DFT results

crystal; symmetry; case; theory; remark; calculated energy gap [eV]; expt.
SrBiRhO6; P-31c; -; HSE06; -; 0.9; -
CsCoRuF6; P-1; -; HSE06; -; 2.5; -
tetragonal NaBaTeF; P4/nmm; -; DD-PBE0; -; 4.1; -
tetragonal MnInAlS4; I-4; -; r2SCAN; -; 2.5; -
tetragonal K2NaH2Cl; P4/mmm; -; HSE06; -; 3.4; -
triclinic C15H17N3O3; P-1; -; HSE06; -; 4.7; -
orthorhombic Ba2CdS3; Immm; -; PBEsol; -; 1.8; -
tetragonal Hf2V2C3; I4/mmm; -; PBEsol+DMFT; -; 0.0; -
AgMn(SO4)2; C2/m; -; HSE06; -; 1.8; -
monoclinic HgZn2Te3; Cc; -; GW (G₀W₀@r2SCAN); -; 1.6; -
CaY2Al; Immm; -; r2SCAN; -; 0.0; -
monoclinic K3ZnFe2F9; C2; -; HSE06; -; 3.7; -
tetragonal CdZn2S2Se; I-4m2; constrained to the MgZn2S2Se lattice; DD-r2SCANH; -; 2.9; -
cubic AgTl2AlF6; Fm-3m; -; rMS-RPBEl; -; 3.4; -
monoclinic Ca6Si2SO; C2/m; -; HSE06; -; 1.2; -
CoCl2; P-3m1; -; r2SCAN+rVV10; -; 1.5; CoCl2 (R-3m): optical gap = 3.35 eV (single crystal, charge-transfer absorption edge)
triclinic SrPb15Tm8Sb8O48; P1; NM calculation; r2SCANh; 4f levels left out; 4.0; -
orthorhombic Rb2ZnO2; Ibam; -; HSE06; -; 3.6; -
TiCoCuNi; F-43m; -; PBEsol; -; 0.0; -
orthorhombic Ta3Ru; Immm; -; WC; -; 0.0; -
tetragonal Pr2Ti2O5S2; I4/mmm; -; r2SCAN; 4f levels left out; 1.2; -
Li4CuBr5; R3m; +2% uniaxial strain along [11-20]; AM05; -; 2.0; -
orthorhombic KCuUSe3; Cmcm; -; HSE06; -; 2.1; -
monoclinic GdAtCl2; C2/m; -; HSE06; -; 3.8; -
monoclinic Mg3CdO4; C2/m; -; HSE06; -; 4.0; -
rhombohedral RbAuF6; R-3; -; PBEsol+D3(BJ); -; 2.0; -
hexagonal AuTaS2; P-6m2; -; r2SCAN; -; 0.0; -
monoclinic MgFeO(PO4); Cc; -; HSE06; -; 3.6; -
trigonal SrScPuO6; P-31c; -; HSE06; -; 3.1; -
triclinic C16H14O2S; P-1; -; HSE06; -; 2.4; -
hexagonal Au2Ga2Sb; P6_3/mmc; (0001) face, film 19.2 angstroms in thickness; HSE06; -; 0.0; -
rhombohedral CmAt2; R3m; -; HSE06; -; 0.7; -